Simulation summary

## rutile-type CoF2
revPBE+D3 results
remark: D3 may have made this false; in its own antiferromagnetic order
net spin moment: 0.00 μB/atom

## KAgRu2O8 (C2/m)
DFT-r2SCAN results
net spin moment: 0.17 μB/atom

## LaNiGa (P2_1/c)
DFT-r2SCAN results
net spin moment: 0.00 μB/atom

## CrB3 (R-3m)
DFT-r2SCAN results
net spin moment: 0.00 μB/atom

## gamma-NaFeO2
r²SCAN+U results
net spin moment: 0.00 μB/atom
measured: NaFeO2 (R-3m): saturation moment per atom = 1.25 μB (in a saturating field, pulsed-field magnetization to 25 T)

## MoCo2Ru (Pmm2)
DFT-r2SCAN results
net spin moment: 0.00 μB/atom

## LiCoF4 (P2_1/c)
r²SCAN+U results
net spin moment: 0.00 μB/atom

## VFeP (Pnma)
DFT-r2SCAN results
net spin moment: 0.00 μB/atom